Simulation summary

At the SevenNet-0 (machine-learned potential) level, tetragonal TiNbAl2 (I-4m2) shows a C11 of 152.4 GPa, a C12 of 178.4 GPa, a C13 of 101.6 GPa, a C33 of 181.5 GPa and a C44 of 3.50 GPa.
According to HSE06 hybrid DFT, rhombohedral Li2Ti(BO3)2 (R-3) has a ΔHf of -2.65 eV per atom.
According to r2SCAN meta-GGA, W2Be2C3 (R-3m) has a calculated density of 11.53 g/cc, an energy above the convex hull of competing phases of 93 meV per atom, a cohesive energy Ec of 6.76 eV per atom and an electronic density of states at the Fermi level N(EF) of 0.11 per eV per atom.
According to DFT (PBE), a (10-10) slab of trigonal YF3 (yttrium fluoride) (P-3m1) (13.6 Å thick film) has a calculated smallest valence-to-conduction band gap at the same k-point of 7.345 eV.
At the r2SCAN meta-GGA level, Na2CdO2 (P-1) shows an atomic volume of 14.1 Å³ per atom.
At the vdW-DF3-opt2 level, monoclinic SbTeI (antimony telluroiodide) (C2/m) shows a net magnetic moment μ of 0.00 Bohr magnetons per atom.
According to DFT (PBEsol), layered LiRhO2 (R-3m) has an atomic volume of 9.3 Å³ per atom.
According to PBEsol+DMFT at 600 K with a fixed double counting, tetragonal Pd2CoGa (I4/mmm) (double counting: fixed, kelvin: 600) has a smaller of the magnetic-ion shares of the valence and conduction band edge states in DMFT, taken as 0 when no gap exists or a wide band sets it of 0.0 % and an average long-lived magnetic moment of the Co atoms from DMFT of 1.8 μB.
According to r2SCAN meta-GGA, Tl2WCl6 (I4/mmm) has a net magnetic moment μ of 0.00 Bohr magnetons per atom.
At the r2SCAN meta-GGA level, defect chalcopyrite cadmium thiogallate (I-4) shows a calculated band-gap energy of 2.71 eV. In experiments on CdGa2S4 (I-4), the band gap is 3.44 eV (single crystal, photoelectric measurements).
At the r2SCAN meta-GGA level, tetragonal Y2CoIn8 (P4/mmm) shows a modulus of elasticity in shear of 34.4 GPa and a tensile modulus of 88 GPa.
At the DFT (PBE) level, fluorite cadmium fluoride (+2.25% (001) biaxial strain) shows a ΔE vs. the undeformed cell of 6.707 meV per atom and a half-trace of the in-plane stress tensor (compression negative) of 3.821 GPa.
According to HSE06 hybrid DFT, tetragonal CeThO4 (P4/mmm) has a calculated minimum direct band gap of 3.40 eV.
At the PET-OMAD-S (machine-learned potential) level, AlSb (F-43m) (at 4 GPa) (remark: without LO-TO splitting) shows a highest phonon wavenumber at q = 0 (without LO–TO splitting) of 335 cm-1. Measurements on AlSb (F-43m) at ambient pressure find a highest zone-centre phonon of 319 cm⁻¹ (infrared reststrahlen reflectivity).
According to r2SCAN+D4, rhombohedral AlPBr5Cl3 (R3) has a calculated band-gap energy of 2.44 eV.
According to DFT (PBEsol), GaP (gallium phosphide) has an electron effective mass of 0.32 m₀. In the lab, GaP (F-43m) shows an electron mass of 0.25 m_e (n-type, cyclotron mass, B along [100], pulsed-field cyclotron resonance).